{"formula": "RhNiCrMo", "sg": "Pmmm", "xc": "r2SCAN", "CIELAB lightness L*": 85, "a* value": 0.00, "CIELAB b* (+ yellow, − blue)": -1, "colour coordinate C* (CIELAB)": 1}
{"formula": "CdZnN4F4", "sg": "C2/m", "xc": "TASK", "remark": "doubtful", "harmonic mean of the directional hole effective masses [mₑ]": 5.401}
{"formula": "(101) AlInAg2Se4 surface", "sg": "I-4", "case": "top layer Ag, then Se, from the bulk band edges", "xc": "r2SCAN+rVV10", "conduction band minimum below the vacuum level [eV]": 4.64}
{"formula": "(210) SnHf2 surface", "sg": "Pnma", "xc": "r2SCAN", "r2SCAN energy change on adsorption of H2O without dissociation [eV]": -0.90}
{"formula": "Cu3Al", "sg": "Pmmn", "xc": "r2SCAN", "one-dimensional r.m.s. amplitude of vibration of copper atoms at 298 K [Å]": 0.079, "one-dimensional r.m.s. amplitude of vibration of aluminum atoms at 298 K [Å]": 0.079}
{"formula": "UCrB4", "sg": "Pbam", "xc": "r2SCAN", "elastic stiffness constant C11 [GPa]": 507, "elastic stiffness constant C12 [GPa]": 51.3, "elastic stiffness constant C13 [GPa]": 119, "elastic stiffness constant C22 [GPa]": 501, "elastic stiffness constant C23 [GPa]": 134, "elastic stiffness constant C33 [GPa]": 391}
{"formula": "SnH3Cl", "sg": "Cmc21", "xc": "r2SCAN+D3(BJ)", "harmonic mean of the directional hole effective masses [mₑ]": 1.591}
{"formula": "Y4SnSbN", "sg": "Cmcm", "xc": "r2SCAN+rVV10", "atomic volume [Å³ per atom]": 24.6}
{"formula": "KNO3", "sg": "R3m", "xc": "r2SCAN", "lattice parameter a [Å]": 5.454, "c [Å]": 8.694, "ρ [g/cm^3]": 2.248, "mean nearest-neighbour distance [Å]": 1.565, "minimum distance from O to its nearest neighbors [Å]": 1.262, "longest O–X distance (X = first-shell neighbor) [Å]": 1.262, "expt.": "a = 5.433, c = 8.825 Å (single crystal, 123 K, single-crystal X-ray diffraction); KNO3 (saltpeter, Pnma): density 2.11 g/cm³ (283.8 K)"}
{"formula": "Hf6IrGa2", "sg": "P-62m", "xc": "r2SCAN", "absorption cross section per unit volume of a small sphere in water from 400 to 700 nm [μm²/μm³]": 14, "absorption cross section per unit volume of a small sphere in water from 700 to 1350 nm [μm²/μm³]": 5.7}
{"formula": "(010) Sc6GeSe2S3 surface", "sg": "C2/m", "case": "film thickness 11.2 Å", "xc": "HSE06", "calculated band gap Eg [eV]": 0.00}
{"formula": "MgBa2Si2O7", "sg": "C2/c", "xc": "r2SCAN+U ΔSCF, scaled to measurement", "estimated lowest 4f→5d absorption energy of Ce³⁺ [eV]": 3.85}
{"formula": "CeFeP2O8", "sg": "P-3", "xc": "r2SCAN+U", "E_above_hull [meV atom⁻¹]": 42, "ρ [g/cm^3]": 4.38}
{"formula": "a-Ag18Ge17Sb17Se48", "xc": "r2SCAN with HSE06's shift", "remark": "a learned potential made the glass; this method failed a lab check: Tauc gap, between like materials", "calculated Eg (Tauc) [eV]": 1.009}
{"formula": "Zr3ScO", "sg": "Pm-3m", "xc": "r2SCAN", "EPC constant λ": 0.80, "share of the total EPC constant due to the three lowest-frequency phonon branches [%]": 26, "Tc [K]": 7.0, "anisotropic superconducting transition temperature [K]": 8.1, "superconducting transition temperature from the McMillan formula [K]": 7.4, "Allen–Dynes Tc [K]": 7.7}
{"formula": "Al5As4P", "sg": "I-4", "xc": "HSE06", "bulk modulus B [GPa]": 79}
{"formula": "Ir3MgP2", "sg": "C2/m", "xc": "r2SCAN", "mean ε2 over 800–2500 nm (interband only, no Drude term)": 21}
{"formula": "MgAs4", "sg": "P41212", "case": "Te on As's site, site 8b at 0.02 0.9 0.13, in the growth that favours it most", "xc": "r2SCAN with HSE06 band edges", "remark": "further charges may be stable", "midgap formation energy [eV]": 1.04}
{"formula": "Al2P4S13", "sg": "P-1", "xc": "r2SCAN+rVV10", "elastic stiffness constant C45 [GPa]": -1.6, "elastic stiffness constant C46 [GPa]": 7.7, "elastic stiffness constant C56 [GPa]": -1.9}
{"formula": "Hf2CrNa2S6", "sg": "C2/m", "xc": "r2SCAN", "E_coh (SOC) [eV per atom]": 4.80}
{"formula": "V3Te4", "sg": "C2/m", "xc": "r2SCAN", "atomic volume [Å³ per atom]": 24.5, "expt.": "volume 22.29 Å³/atom (diffraction)"}
{"formula": "ZnCdTeSe", "sg": "Cc", "xc": "r2SCAN + spin-orbit coupling", "energy separation between the VBM and the split-off band [eV]": 0.62, "spin-orbit-induced spin splitting in the valence band [meV]": 0.00, "spin-splitting energy ΔE (CB) [meV]": 0.00, "spin-splitting parameter α of the conduction band [eV Å]": 0.07}
{"formula": "Cu2Sb-type AlMnGe", "xc": "r2SCAN", "largest atomic magnetic moment [μ_B]": 2.56, "magnetisation μ0M [T]": 0.62, "magnitude of the spin polarization at the Fermi level [%]": 45, "lowest energy among non-FM spin configurations, referenced to FM [meV per magnetic atom]": 24, "expt.": "ordered moment 1.7 μB (Cu2Sb type, for Mn, M(I) site), saturation magnetisation 0.36 T"}
{"formula": "Ca2PtAu3Ge4", "sg": "P-4m2", "xc": "r2SCAN", "intraband plasma frequency [eV]": 5.12, "r.m.s. Fermi speed [×10⁵ m/s]": 6.83, "ρ0λ product [×10⁻¹⁶ Ω m²]": 13.7, "plasma frequency along the direction where it is lowest [eV]": 4.13, "plasma frequency along the direction where it is highest [eV]": 5.55, "ρλ product along the best axis [×10⁻¹⁶ Ω m²]": 11.5}
{"formula": "FeCuO2", "sg": "I41/a", "xc": "HSE06", "largest atomic magnetic moment [μ_B]": 3.76, "magnetisation μ0M [T]": 0.00, "lowest energy among non-FM spin configurations, referenced to FM [meV per magnetic atom]": -237, "expt.": "FeCuO2 (delafossite, rhombohedral, R-3m): saturation moment per atom 1.25 μB (powder, in a saturating field, 8 K, pulsed-field magnetization); FeCuO2 (R-3m): ordered moment 4.4 μB (for Fe, by neutron diffraction)"}
{"formula": "NiFe2P2O8", "sg": "P21/c", "xc": "r2SCAN+U", "mean phonon frequency ⟨ω⟩ for Ni atoms [cm^-1]": 217, "mean phonon frequency ⟨ω⟩ for Fe atoms [cm^-1]": 199, "mean phonon frequency ⟨ω⟩ for P atoms [cm^-1]": 636, "mean phonon frequency ⟨ω⟩ for O atoms [cm^-1]": 515}
{"formula": "Al2GaAgLa", "sg": "Imm2", "xc": "r2SCAN", "Ga 4s orbital occupancy per atom": 1.1, "barycentre of the filled part of the Ga 4s band referenced to the Fermi energy [eV]": -6.93, "Ga 4p orbital occupancy per atom": 2.4, "barycentre of the filled part of the Ga 4p band referenced to the Fermi energy [eV]": -2.64, "Al 3p orbital occupancy per atom": 2.2, "barycentre of the filled part of the Al 3p band referenced to the Fermi energy [eV]": -2.98}
{"formula": "Mg2TiIn4", "sg": "I4/mmm", "xc": "r2SCAN", "D(EF) [per eV per atom]": 0.28}
{"formula": "AgMoBrCl6", "sg": "P1", "xc": "r2SCAN+rVV10", "atomic volume [Å³ per atom]": 27.6}
{"formula": "NbHfBN", "sg": "R3m", "xc": "PBEsol+DMFT", "largest lasting magnetic moment of any d shell in the paramagnetic regime [μ_B]": 0.056, "maximum short-time (τ = 0) d-shell moment [μ_B]": 1.655, "quasiparticle mass renormalization": 1.044}
{"formula": "OsAlCaO6", "sg": "P-31c", "xc": "r2SCAN", "E_f [eV per atom]": -2.19}
{"formula": "Rb2GaAlSn4", "sg": "I-42d", "xc": "r2SCAN", "net magnetization [μ_B/atom]": 0.00}